Computed values

With PBE+U, we obtain for betaII-Li<sub>2</sub>MnSiO<sub>4</sub> an atomic volume of 10.9 A^3/atom. Measurements on Li2MnSiO4 (Pmn21) find a volume of 10.52 Å³/atom (295 K, diffraction).